SrZnO$_2$ (strontium zincate) (#62) / r²SCAN / volume per atom 13.7 Å³ per atom; vs measured: volume = 13.90 Å³/atom (diffraction)
CoP (Pnma) / MACE-MPA-0 (machine-learned potential) / volume per atom 11.3 Å³ per atom; vs measured: volume = 11.66 Å³/atom (diffraction)